Simulation summary

With HSE03, we obtain for Ni2B (I4/mcm) (+2% biaxial strain in the (001) plane, other dimensions held) a calculated E_g of 0.00 eV. As measured, unstrained Ni2B (I4/mcm) has a band gap of 0 eV (metallic, no gap).
With rMS-RPBEl, we obtain for HfScRu (Pmmm) a calculated E_g of 0.00 eV.
With DFT (LDA), we obtain for the (11-20) surface of SnZrBr6 (R-3) (17.1 Å film) a calculated E_g of 1.63 eV.
Calculations on orthorhombic Cs2S3 (dicesium trisulfide) (No. 36) with hybrid DFT (HSE06) yield a calculated E_g of 2.42 eV.
With hybrid DFT (HSE06), we obtain for orthorhombic PbAl2O4 (lead aluminate) (No. 40) a calculated E_g of 5.27 eV.
Calculations on cubic SnU3Rb4S12 (No. 229) with hybrid DFT (HSE06) yield a calculated E_g of 1.05 eV.
With hybrid DFT (HSE06), we obtain for hexagonal Zn3BaF9 (No. 191) a calculated E_g of 0.00 eV.
With DFT (r2SCAN), we obtain for L21 AlTaRu2 a calculated E_g of 0.00 eV.
With DFT (r2SCAN), we obtain for monoclinic Na2CN2 (sodium cyanamide) (No. 12) a calculated E_g of 3.82 eV.
With hybrid DFT (HSE06), we obtain for rhombohedral Pu3NaK2O12 (No. 166) a calculated E_g of 2.49 eV.
With DFT-PBEsol, we obtain for monoclinic Ga4PdCo2Ir (No. 12) (C2/m order) a calculated E_g of 0.00 eV.
Calculations on Ag3ClF5 (C2/m) with hybrid DFT (HSE06) yield a calculated E_g of 0.77 eV.
Calculations on tetragonal NbP (niobium phosphide) (No. 109) with DFT (r2SCAN) yield a calculated E_g of 0.00 eV. When it is measured, the band gap is 0 eV (non-centrosymmetric tetragonal, metallic, no gap).
With hybrid DFT (HSE06), we obtain for trigonal CuLaMgP2 (No. 156) (-0.8% biaxial strain in the (11-20) plane) a calculated E_g of 1.11 eV.
Calculations on B20 chromium monogermanide (No. 198) (-0.75% uniaxial strain along [111]) with hybrid DFT (HSE06) (remark: doubtful: the cell isn't fully relaxed) yield a calculated E_g of 0.00 eV.
With hybrid DFT (HSE06), we obtain for monoclinic Co2Ta2SiGe (No. 6) a calculated E_g of 0.00 eV.